Calculated properties

Crystal	Space group	System	Functional	Remark	Result	experimental value
NiCu3	Pm-3m	-	DFT (r2SCAN)	-	square root of the per-axis mean-square displacement (MSD) of Ni at 0 K 0.041 Å; square root of the per-axis mean-square displacement (MSD) of Cu at 0 K 0.041 Å	-
Ag5Zn6Al	C2/m	-	DFT (r2SCAN)	-	reflectance at a wavelength of 450 nm 76 %; reflectance at a wavelength of 550 nm 76 %; reflectance at a wavelength of 633 nm 76 %; reflectance at a wavelength of 650 nm 77 %	-
Mo0.5W0.5Se2/PtSSe van der Waals heterostructure	-	-	r2SCAN+rVV10 with HSE06 band edges	this method failed a lab check: barrier for holes	valence-band offset (PtSSe minus Mo0.5W0.5Se2) -0.541 eV	-
rhombohedral Ca2Pt3Sn	R-3m	-	DFT (r2SCAN)	-	Im ε_inter at ħω = 3 eV 6.7; Im ε_inter at ħω = 5 eV 5.4	-
tetragonal Ca2Pt3GaAl4	P-4m2	-	DFT (r2SCAN)	-	Im ε_inter at ħω = 3 eV 4.9; Im ε_inter at ħω = 5 eV 6.4	-
SrPd4Sn4	I4/m	-	DFT (r2SCAN)	-	unscreened intraband plasma energy 2.41 eV; minimum unscreened ħω_p over polarizations 2.02 eV; position of the lowest plasmon resonance 10.59 eV; plasmonic quality factor −ε1/ε2 at 633 nm 0.08; solar absorptance of an opaque sample 44 %; visible transmittance T_vis at a film thickness of 10 nm 18 %	-
triclinic K4LiPu3O12	P1	-	r2SCAN+U	-	net spin magnetisation including spin-orbit coupling 4.68 μB per formula unit	-
orthorhombic CaAl2S4	Cccm	-	hybrid DFT (HSE06)	-	theoretical VBM–CBM gap 4.84 eV	CaAl2S4 (Fddd): band gap 4.83 eV (single crystal, 13 K, optical absorption)
hexagonal Fe(IO3)3	P63	(10-10)-oriented surface, top layer O, then O, I and O, from the bulk band edges	hybrid DFT (HSE06)	-	conduction band minimum below the vacuum level 5.47 eV	-
monoclinic Ag2HgGeTe2S2	C2	conduction electrons	HSE06 with spin–orbit coupling	-	300 K Seebeck coefficient when doped to 1e+18 carriers per cubic centimeter -229 uV/K; 300 K Seebeck coefficient when doped to 1e+19 carriers per cubic centimeter -82 uV/K; 300 K Seebeck coefficient when doped to 1e+20 carriers per cubic centimeter -42 uV/K	-
triclinic AcCuOsO6	P1	-	hybrid DFT (HSE06)	-	theoretical min. direct gap 1.28 eV	-
zinc blende MgS	-	-	r2SCAN+rVV10	-	ΔHf -1.65 eV atom⁻¹	MgS (Fm-3m): formation enthalpy -347 kJ/mol (298 K)